RuSb on 6H-SiC(0001) by r²SCAN => areal energy density of the interface 1.24 J/m2
YCoAl$_5$ [P4/mmm], +3% strain applied along the [100] axis by LDA => computed band gap E$_g$ 0.00 eV
Zr$_2$TiO$_6$ [P4$_2$/mnm], evaluated at temperature T = 300 K by r²SCAN => frequency at 50% cumulative lattice thermal conductivity 96 cm-1, frequency at 90% cumulative lattice thermal conductivity 266 cm-1
LaCe$_2$Pd$_4$Si$_4$ [Immm] by r²SCAN => electronic density of states at the Fermi level N(E$_F$) 0.72 per eV per atom
Ba4TiTa3O12 [P4/mmm] by GGA-PBEsol => ρ$_{calc}$ 8.32 g/cc, E$_{hull}$ (compound itself excluded from the hull) 2 meV atom⁻¹, electronic density of states at the Fermi level N(E$_F$) 0.22 per eV per atom
Sr$_5$Ag$_2$Ga [I4/mcm] by r²SCAN => formation energy from the elements -0.27 eV/atom
Am3CmV4O16 [C222] by r2SCAN shifted to the HSE06 gap => energy at which direct absorption first reaches 1 per micrometre 3.13 eV, computed E$_{onset}$ − E$_g$ 0.04 eV, energy at which direct absorption first reaches 10 per micrometre 4.58 eV, direct absorption coefficient at 589 nm 0.00 per μm, maximum theoretical PV efficiency for a 0.5-micrometer-thick absorber (direct absorption only) 2.1 %
wurtzite-stannite Cu2CdGeS4 [Pmn21], +1% biaxial strain in the (010) plane by CAM-B3LYP => computed band gap E$_g$ 4.51 eV [measured: unstrained Cu2CdGeS4 (orthorhombic wurtzite-like, Pmn21): band gap 2.05 eV (quoted from earlier experiment)]
BaAg$_2$Pa$_2$S$_7$ [I4/mmm] by HSE => computed band gap E$_g$ 0.94 eV
Pt$_2$Ge(10-10) (P-62m)/ZrO$_2$(110) (Fm-3m) interface by r2SCAN+rVV10 (remark: this method failed a lab check: work of separation) => separation work 1.14 J/m2
Mn4GeSe8 [R-3m] by r²SCAN => electric field gradient (EFG) V$_{zz}$ at germanium nuclei -1.26 ×10²¹ V/m², η$_Q$(Ge) 0.00, Ge NQCC (absolute value) 5.98 MHz, highest zero-field quadrupole resonance frequency of the Ge nuclei 0.997 MHz
CuSnTe$_2$ [P2/m] by r2SCAN+rVV10 => bulk modulus B$_0$ 42 GPa